Calculated properties

ScAs3Se4Te2 in Cm, lattice fixed to that of ScSb3Se4Te2 by MACE-MPA-0+D3(BJ) (machine-learned potential) → wavenumber of the lowest-lying optical phonon at the Brillouin zone centre (negative if imaginary) -47.65 cm-1
intermetallic Sc4RuIr3 in I4/mmm by DFT-r2SCAN → unscreened intraband plasma energy 5.39 eV, lowest plasmon energy ħω_pl 11.83 eV, localised surface plasmon Q factor (−ε1/ε2) for 633 nm light 0.60, solar absorptivity of the opaque material 40 %, visible light transmittance of a 10 nm film 39 %, width of the hyperbolic frequency range 0.00 eV
intermetallic PdPt2Ga6 in P-3m1 by DFT-r2SCAN → shear modulus G 21.5 GPa, elastic modulus 61.1 GPa, Poisson's ratio 0.42, mass density 9.72 g cm⁻³, bulk modulus −V(∂P/∂V) 126 GPa, elastic anisotropy index Aᵁ 0.71
CaAl4O7 in Pmn21 by DFT-r2SCAN → total (electronic + ionic) dielectric constant 8.7 [observed: CaAl4O7 (C2/c): static permittivity = 8.45 (powder, microwave dielectric measurement)]
NiC2N2SeS in Cm, spins 120° spiral by DFT-HSE06 → net spin moment 0.00 μB per atom
In10SnS14 in Pm by DFT-r2SCAN → mass density 4.77 g cm⁻³, energy relative to competing phases 25 meV/atom, crystal binding energy relative to isolated atoms 3.44 eV atom⁻¹ [observed: In5Sn0.5S7 (alloy, monoclinic): density = 4.88 g/cm³ (X-ray)]
ZnAsP in I2_12_12_1, (121) surface plane by DFT-r2SCAN (remark: may be polar) → surface energy per unit area 0.64 J m⁻²
SrAgAsO4 in Cmcm, Cd on Ag's site, in equilibrium with the phases into which the crystal would decompose by r2SCAN with HSE06 band edges → energy of formation for net charge +1 with the electron chemical potential at the VBM -0.72 eV, energy of formation for net charge -1 with the electron chemical potential at the VBM 5.25 eV
La2CuGeN in P2_1/m by DFT-r2SCAN → real part of the dielectric constant at a wavelength of 633 nm 6.3, optical dielectric constant (imaginary part, 633 nm) 9.9
Ag8Zn3Al2 in C2/m by DFT-r2SCAN → width of the hyperbolic frequency range 0.00 eV, average interband contribution to Im(ε) in the 800–2500 nm range 51
C15H14O5S in P-1 by DFT-HSE06 → calculated bandgap energy 3.56 eV
intermetallic TiTaMo6 in P4/mmm by DFT-r2SCAN → volume per atom 15.8 Å³ per atom